Computed values

a-As19Ge11S50.4Se19.6 by hybrid DFT (HSE06) (remark: a learned potential made the glass) => theoretical energy gap excluding band tails 2.789 eV
Sb2S3 (space group C2/m), interstitial S by hybrid DFT (HSE06) => (2+/0) charge transition level above the VBM 0.47 eV, (2+/0) charge transition level below the CBM 1.14 eV, (0/2−) charge transition level above the VBM 1.10 eV, (0/2−) charge transition level below the CBM 0.50 eV
LiC2O2 (space group C2/m) by hybrid DFT (HSE06) => cell parameter a 7.316 angstrom, b 9.505 angstrom, unit-cell edge length c 3.349 angstrom, ρ_calc 1.855 g/cm3, average nearest-neighbor distance ⟨dNN⟩ 1.386 angstrom, angle between the a and c axes of the conventional cell 104.5 degrees; vs measured: a = 7.107, b = 9.563, c = 3.297 Å (295 K, X-ray powder diffraction, on the paper's own axes)
BaLaOF3 (space group P4/nmm) by hybrid DFT (HSE06) => theoretical band gap Eg 5.9 eV
tetragonal AlB3N4 (space group P-4m2), ε_[110] = -1.5%, uniaxial by WC => E_strain 2.281 meV per atom, applied uniaxial stress (σ > 0 for tension) -6.860 GPa
rhombohedral Li4Sc3SbS8 (space group R-3m) by DFT (r2SCAN) => energy separation between the two highest valence bands 1.41 eV
tetragonal SrGaAlS4 (space group P4/nbm) by PET-MAD-S 1.6 (machine-learned potential) => min. optical phonon freq. at Γ (imag. as negative) 62.14 cm-1, lattice thermal conductivity at 300 K, averaged over x, y and z 3.240 W/m-K, lattice thermal conductivity perpendicular to the c axis at 300 K 1.990 W/m-K, lattice thermal conductivity in the c direction at 300 K 5.740 W/m-K, isotropic average of the lattice thermal conductivity tensor at 300 K in the absence of isotopic disorder 3.264 W/m-K
hexagonal Hf4AlPC2 (space group P-6m2) by DFT-PBEsol => average volume per atom 16 Å^3/atom
Ca2NI (space group P63/mmc), at 300 K by DFT (r2SCAN) => third- to second-order force ratio F3/F2 in percent at classical thermal displacements 16, four-phonon scattering as a percentage of all scattering of heat-carrying phonons 8, coherence contribution to lattice thermal conductivity in percent 3
trigonal SrSnO (space group P3m1) by DFT (r2SCAN) => average volume per atom 21 Å^3/atom
monoclinic PtTeSe4 (space group C2/m), point defect Nb_Te, defect formation energy minimized over growth conditions by r2SCAN+rVV10 with HSE06 band edges => midgap formation energy 0.87 eV
monoclinic Cd2HgSeTe2 (space group Cm), (0 1 0) surface, slab thickness = 9.0 Å by MS2 => surface electron affinity χ 4.1 eV
Ti4Ru5Al (space group P4/mmm), +1.2% uniaxial strain along [100] by OFR2 => theoretical band gap Eg 0.0 eV
tetragonal Rb2CuFe(CN)6 (space group I4/mmm) by DFT (r2SCAN) => effective density of states at the valence band edge at 300 K 7.2e+20 cm^-3, spacing between the uppermost valence band and the next one of like spin 0.00 eV, absolute energy difference between the majority- and minority-spin VBMs 0.02 eV
cubic AuSn2 (space group Fm-3m) by PET-OMat-S (machine-learned potential) => min. optical phonon freq. at Γ (imag. as negative) 92.44 cm-1
orthorhombic Sc3Mn2RhSi3 (space group Amm2) by DFT (r2SCAN) => single-crystal elastic constant C44 79.7 GPa, single-crystal elastic constant C55 96.8 GPa, single-crystal elastic constant C66 93.1 GPa
monoclinic Cu2CdGeSeS3 (space group Cm), point defect Cu_i by r2SCAN, against HSE06's band edges => donor level below the CBM 0.13 eV, acceptor charge transition level referenced to the VBM 1.28 eV, depth of the defect's deepest level from the nearer band edge 0.13 eV
K3Pt2O4 (space group Cmcm) by hybrid DFT (HSE06) => theoretical band gap Eg 0.8 eV
trigonal RbInSnF6 (space group P312) by DFT (r2SCAN) => ab-plane effective electron mass 1.2 m_0, me* along c 0.98 m_0
Sr2CuAsTe (space group P63/mmc) by DFT (r2SCAN) => net magnetic moment μ 0.0 μB/atom
Fm-3m Ag (110) grown on Pnma PrScO3 (100), fit 2 by r2SCAN+rVV10 => shortest interatomic distance across the interface 2.23 angstrom, interfacial dipole energy 0.503 eV
monoclinic YAg(CO3)2 (space group C2/c), valence-band holes by r2SCAN+SOC (remark: The holes are so heavy that they may hop rather than move in bands, which the calculation assumes) => Seebeck coefficient at 300 K and a carrier concentration of 1e+18 cm⁻³ 805 μV K⁻¹, Seebeck coefficient at 300 K and a carrier concentration of 1e+19 cm⁻³ 606 μV K⁻¹, Seebeck coefficient at 300 K and a carrier concentration of 1e+20 cm⁻³ 408 μV K⁻¹, Seebeck coefficient at 300 K and a carrier concentration of 1e+21 cm⁻³ 208 μV K⁻¹
orthorhombic YCu3O2(SeO3)2Cl (space group Pmmn) by r2SCAN+U with independent particles and r2SCAN+U's gap, where absorption reaches 1 per μm (remark: by direct transitions alone, 0.51 eV above the indirect gap) => optical absorption edge taken at α = 1 μm⁻¹ 2.29 eV
Rb2PaU3O12 (space group R-3m) by DFT (r2SCAN) => average volume per atom 20 Å^3/atom
ZrNb2CN2 (space group I4/mmm) by DFT-PBEsol => min. optical phonon freq. at Γ (imag. as negative) 135.8 cm-1
cubic CoPtCuGa (space group F-43m) by DFT (r2SCAN) => theoretical band gap Eg 0.0 eV
triclinic In(SeO3)F (space group P-1) by DFT (r2SCAN) => bulk modulus 48 GPa
CaMgMnN2 (space group P-3m1) by hybrid DFT (HSE06) => theoretical band gap Eg 1.6 eV
NbRh4Al5 (space group P4/mmm) by DFT (r2SCAN) => unscreened free-electron (Drude) plasma energy 4.03 eV, minimum principal-axis bare plasma energy ħω_p,min 3.67 eV, position of the lowest plasmon resonance 19.64 eV, −ε1/ε2 at 633 nm 0.13, αs (opaque sample) 44 %, visible light transmittance of a 10 nm film 30 %
orthorhombic KCuZrS3 (space group Cmcm), point defect H_i, defect formation energy minimized over growth conditions by r2SCAN with HSE06 band edges => charge-state +1 formation energy (EF at the VB maximum) 0.73 eV, charge-state -1 formation energy (EF at the VB maximum) 3.16 eV
HfSiO4 (space group I41/amd), P on Si's site next to a vacancy of Hf by DFT (r2SCAN) (remark: P_Si–v_Hf can rearrange into a lower defect) => (−/3−) charge transition level above the VBM 0.97 eV
tetragonal Cs4PtTe (space group P4/mmm) by DFT (r2SCAN) => EFG tensor eigenvalue Vzz for Cs -0.77 ×10²¹ V/m², asymmetry parameter of the electric field gradient at Cs 0.34, Cs quadrupolar coupling magnitude 0.064 MHz, highest nuclear quadrupole resonance frequency of cesium 0.013 MHz, EFG tensor eigenvalue Vzz for Te 0.33 ×10²¹ V/m², asymmetry parameter of the electric field gradient at Te 0.00